Computed values

We ran SG4 on Bi substituting for Sn (Bi_Sn) in Sr5Pd2Sn (Fmmm) (1 in 4) and found that its density of states within about 0.4 eV of the Fermi energy is 0.609 states/eV per atom. We ran HSE06 on Cd5OSe4 (I-4m2) (on the lattice of Cd5OS4) and found that its calculated electronic band gap is 1.4 eV. When Hf3Ti3N5 (Cm) is calculated with r2SCAN, the average volume per atom is 12 Å³/atom. We ran r2SCAN on SrCu2SiS4 (I222) (remark: has imaginary modes) and found that its minimum phonon frequency (negative if imaginary) is -58 cm-1, its max. phonon frequency is 534 cm-1 and its maximum ω_LO(Γ) is 534 cm-1. When L21 NdAu2In is calculated with r2SCAN, the temperature coefficient of resistivity at room temperature is 0.34 % per K, the volume resistivity at 77 K is 8.0 micro-ohm cm, the 8 nm wire resistivity at room temperature along the best of three axes is 47 micro-ohm cm, the current-weighted MFP at room temperature is 4.3 nm, the Drude momentum relaxation time at room temperature is 4.3 fs and the κ_e (Wiedemann–Franz, 300 K) is 22 W/(m K). We ran HSE06 on rubidium ruthenate(VI) (Pnma) and found that its calculated electronic band gap is 2.7 eV. We ran PBEsol on Sn2Cd2SSe3 (R3m) and found that its average volume per atom is 24 Å³/atom. When Mn2TeSe2 (Immm) is calculated with r2SCAN, the Fermi-level DOS including spin-orbit effects is 0.38 per eV per atom. When CaMgPt2P2 (Pmc21) is calculated with r2SCAN, the elastic stiffness C11 is 130 GPa, the elastic stiffness C12 is 41.1 GPa, the elastic stiffness C13 is 45.8 GPa, the elastic stiffness C22 is 301 GPa, the elastic stiffness C23 is 115 GPa and the elastic stiffness C33 is 255 GPa. When 2H-TaSe2 (P63/mmc) is calculated with r²SCAN, from the optical spectrum, the plasma frequency of the conduction electrons is 2.80 eV. In experiments on it, the plasma energy is 0.746 eV (along c, from the spectral weight below 2,000 cm⁻¹, by infrared reflectivity, on a single crystal). When cubic barium difluoride (started as C2/m) is calculated with HSE06+BSE, the electron–hole binding energy of the lowest direct excitonic state is 1.280 eV, the lowest dipole-allowed exciton energy is 7.581 eV and the 589 nm refractive index with excitonic contributions included is 1.623. In the lab, BaF2 (Fm-3m) shows a refractive index of 1.475 (cubic, at 589 nm). When KNaZnO2 (C2/c) is calculated with r2SCAN, the elastic stiffness C44 is 6.1 GPa, the elastic stiffness C55 is 34.7 GPa, the elastic stiffness C66 is 26.6 GPa, the elastic stiffness C15 is 3.2 GPa, the elastic stiffness C25 is -5.1 GPa and the elastic stiffness C35 is -12.0 GPa. We ran r2SCAN on GdCo12B6 (R-3m) and found that its mean Bader charge on gadolinium atoms is 1.72 e, its mean Bader charge on cobalt atoms is 0.05 e and its mean Bader charge on boron atoms is -0.38 e. We ran r²SCAN+U on Mn2P4O13 (P21/c) and found that its E_f is -2.3 eV atom⁻¹. We ran r2SCAN on Ta2CoAu (P4mm) and found that its modulus of rigidity is 74.9 GPa, its Young's modulus E is 201 GPa, its Poisson's ratio is 0.35, its density is 16.1 g/cm³, its bulk modulus B is 217 GPa and its universal anisotropy is 2.0. When C12H6Cl4 (C2/c) is calculated with r²SCAN+rVV10, the 2p orbital population per C atom (occupied states) is 3.0, the 1s orbital population per H atom (occupied states) is 0.7, the occupied H 1s band centre relative to the VBM is -5.98 eV, the 3p orbital population per Cl atom (occupied states) is 5.1 and the occupied Cl 3p band centre relative to the VBM is -3.28 eV. We ran r²SCAN+rVV10 on I41/a BaAu2O4(112) on I41/amd ScVO4(101) and found that its shortest film–substrate distance is 1.94 Å. When the Sc3ZrCu4(001) surface (P4/mmm) (top layer Cu, then Sc, Cu, Sc, Cu and Zr) is calculated with r2SCAN, the work function is 4.2 eV. We ran evGW0@r²SCAN on tetragonal silicon(IV) sulfide and found that its calculated direct gap E_g,dir is 4.918 eV. We ran r2SCAN on Ca5Te3O14 (Cmce) and found that its Pugh's ductility index (B/G) is 1.69, its longitudinal elastic wave velocity (v_l) is 6.98 km/s, its shear wave velocity is 4.02 km/s, its average sound velocity is 4.46 km/s, its Debye temperature is 566 K and its minimum lattice contribution to the thermal conductivity is 1.5 W/(m K). When Mg3Sc2Hf3O3N5 (P4/mmm) is calculated with r2SCAN, the average volume per atom is 11 Å³/atom. When the lead pyroarsenate(021) surface (C2) is calculated with r2SCAN, the surface energy is 0.4 J/m². We ran r2SCAN on YPd6O8 (Fm-3m) and found that its ħω_p is 1.33 eV, its square root of the mean-square Fermi velocity is 1.24 ×10⁵ m/s, its resistivity–mean free path product (ρλ) is 37.3 ×10⁻¹⁶ Ω m² and its transport spin polarisation is -65 %. When Zr6Co23 (Fm-3m) is calculated with r2SCAN, the compression modulus is 173 GPa. When Sr2Au3Sn (Pmm2) is calculated with r2SCAN, the compression modulus is 55 GPa. We ran r2SCAN on a neutral vacant Y site (Vac_Y) in Y6Zn23 (Fm-3m) (Y-rich) and found that its formation enthalpy is 2.8 eV. When Pt6B (C2/c) is calculated with r2SCAN, the 5d orbital population per Pt atom (occupied states) is 9.0, the DOS-weighted average of E − E_F over occupied Pt 5d states is -3.25 eV, the 2p orbital population per B atom (occupied states) is 2.4 and the DOS-weighted average of E − E_F over occupied B 2p states is -6.06 eV. When Fe5RhIr6 (Cmmm) is calculated with r2SCAN, the Fermi-level DOS including spin-orbit effects is 0.58 per eV per atom and the E_coh (SOC) is 5.69 eV atom⁻¹. When PbCuScSe3 (Cmcm) is calculated with r2SCAN, the electron effective mass m* is 0.65 m₀. When La3O3(PO4) (C2/m) is calculated with HSE06, the calculated E_g^dir is 5.57 eV. We ran r2SCAN on MgCo6As3P (Amm2) and found that its closest Co–P contact distance is 2.18 Å, its closest Co–As contact distance is 2.27 Å and its closest Mg–P contact distance is 2.68 Å. When holes in 15R-carborundum is calculated with HSE06 + SOC, the thermopower at room temperature for a doping level of 1e+18 cm⁻³ is 603 μV K⁻¹, the thermopower at room temperature for a doping level of 1e+19 cm⁻³ is 405 μV K⁻¹, the thermopower at room temperature for a doping level of 1e+20 cm⁻³ is 214 μV K⁻¹ and the thermopower at room temperature for a doping level of 1e+21 cm⁻³ is 62 μV K⁻¹.